Computed values

K3NaP2O6F2 (space group P-3m1) / DFT-HSE06 / theoretical least direct gap 6.51 eV
CsLiSiP2 (space group C2/m) / DFT-HSE06 / theoretical least direct gap 1.20 eV / theoretical band gap with spin-orbit coupling 1.15 eV
ordered GeSe0.75S0.25 (space group Pmn2_1) / GW (G0W0@r2SCAN) / theoretical least direct gap 1.28 eV / quasiparticle weight at valence top 0.76 / quasiparticle weight at conduction bottom 0.76 / theoretical band gap with spin-orbit coupling 1.20 eV / theoretical least direct gap with spin-orbit coupling 1.21 eV; vs measured: GeSe0.75S0.25 (alloy, Pnma): band gap = 1.27 eV (nanostructure, diffuse reflectance)
RbCu3O2 (space group P-3m1) / DFT-r2SCAN / theoretical least direct gap 1.69 eV
CaMnF5 (space group C2/c) / DFT-HSE06 / theoretical least direct gap 4.00 eV
YHBrCl (space group P-6m2) / DFT-HSE06 / theoretical least direct gap 4.90 eV / theoretical band gap with spin-orbit coupling 4.86 eV
C16H17BrO4 (space group P2_1) / DFT-HSE06 / theoretical least direct gap 4.41 eV / theoretical band gap with spin-orbit coupling 4.41 eV
Ba4ZrN4 (space group P-1) / DFT-HSE06 / theoretical least direct gap 1.80 eV / theoretical band gap with spin-orbit coupling 1.80 eV